Simulation summary

* KTaWO6 in Ima2: r2SCAN meta-GGA theoretical direct band gap with SOC 3.87 eV
* Hf3N4 in C2/m: r2SCAN meta-GGA theoretical direct band gap with SOC 1.34 eV [observed: Hf3N4 (I-43d): band gap = 1.8 eV (at an unstated temperature, by x-ray absorption and emission)]
* C16H13CuIN2P in P-1: r2SCAN+rVV10 theoretical direct band gap with SOC 2.11 eV
* NaPbYF$_6$ in P4$_2$nm: r2SCAN meta-GGA theoretical direct band gap with SOC 5.11 eV